Task: estimate the HSE06+D3 result for rhombohedral SOF7B in R3m.
Answer: mean atomic volume 13.2 Å³/atom

Q: What does GGA-PBEsol give for orthorhombic Nb6PbO16 in Amm2?
A: The mean atomic volume is 12.9 Å³/atom.

Measurements on C6H5Ag2ClO5S (P21/c) find a volume of 12.43 Å³/atom (295 K, diffraction).
Task: estimate the r2SCAN+rVV10 result for monoclinic C6H5Ag2ClO5S in P21/c.
Answer: mean atomic volume 11.5 Å³/atom

Task: estimate the r²SCAN result for Pt5Cu2Si in Pbam.
Answer: mean atomic volume 14.0 Å³/atom

Q: What does r2SCAN+rVV10 give for Cm2CCl2 in P-3m1?
A: The mean atomic volume is 23.0 Å³/atom.

Task: estimate the r2SCAN+rVV10 result for rhombohedral SnPbLi2I6 in R3.
Answer: mean atomic volume 36.2 Å³/atom

Task: estimate the rVV10 result for orthorhombic CFN in Imm2 (at 2 GPa).
Answer: mean atomic volume 13.4 Å³/atom

In experiments on InAgTe2 (I-42d), the volume is 33.02 Å³/atom (diffraction).
Task: estimate the r²SCAN result for rhombohedral InAgTe2 in R3m.
Answer: mean atomic volume 34.4 Å³/atom

Q: What does DFT-LDA give for monoclinic Pt2Zr3Si4 in C2/m (+1.5% biaxial strain in the (010) plane)?
A: The mean atomic volume is 16.4 Å³/atom.

Q: What does r²SCAN give for hexagonal YGdF6 in P-6?
A: The mean atomic volume is 13.7 Å³/atom.

Experimentally, PdSi (Pnma) has a volume of 14.65 Å³/atom (diffraction).
Task: estimate the TM result for orthorhombic PdSi.
Answer: mean atomic volume 14.5 Å³/atom

Task: estimate the r²SCAN result for cubic Be4S3O in P-43m.
Answer: mean atomic volume 12.2 Å³/atom

Q: What does r2SCAN+rVV10 give for elpasolite Cs2NaLuCl6 in Fm-3m?
A: The mean atomic volume is 29.4 Å³/atom.

Task: estimate the HSE06+D3(BJ) result for monoclinic LiSe8 in C2/m.
Answer: mean atomic volume 23.5 Å³/atom

Q: What does r2SCAN+rVV10 give for monoclinic Sr2Sb2O2S3 in C2/m (+2.4% biaxial strain in the (001) plane)?
A: The mean atomic volume is 22.3 Å³/atom.

Task: estimate the r2SCAN+rVV10 result for tetragonal NbNaRb2Te4 in I-42m.
Answer: mean atomic volume 37.5 Å³/atom

Task: estimate the r²SCAN result for orthorhombic Pa2NHTe2 in Ibam.
Answer: mean atomic volume 20.7 Å³/atom

Q: What does MS-PBEl give for cubic GaZnCoIr in F-43m?
A: The mean atomic volume is 12.7 Å³/atom.

Task: estimate the HSE result for tetragonal AlGa2AsSb2 in I-4m2.
Answer: mean atomic volume 21.6 Å³/atom

Q: What does r²SCAN give for hexagonal AgCuLa2Si2 in P-6m2?
A: The mean atomic volume is 22.6 Å³/atom.

Q: What does r2SCAN+rVV10 give for Hg8Cd7CrTe8S8 in P1?
A: The mean atomic volume is 29.4 Å³/atom.

Q: What does GGA-PBEsol give for monoclinic Cu3TaTi2 in P2/m?
A: The mean atomic volume is 14.0 Å³/atom.

Q: What does r²SCAN give for orthorhombic Zn3CuSr in Cmcm?
A: The mean atomic volume is 19.4 Å³/atom.

When C6H16I4N2Pb (P21/c) is measured, the volume is 15.28 Å³/atom (173 K, diffraction).
Q: What does r2SCAN+rVV10 give for monoclinic C6H16I4N2Pb in P21/c?
A: The mean atomic volume is 14.7 Å³/atom.